The element strontium (Sr) has an electron affinity of 0.052 eV.

For rubidium (Rb), the electron affinity is 0.49 eV.

The electron affinity of calcium (Ca) is 0.025 eV.

The electron affinity of xenon (Xe) is not positive, as its atom forms no stable anion.

The electron affinity of the cesium (Cs) atom is 0.47 eV.

The element copper (Cu) has an electron affinity of 1.24 eV.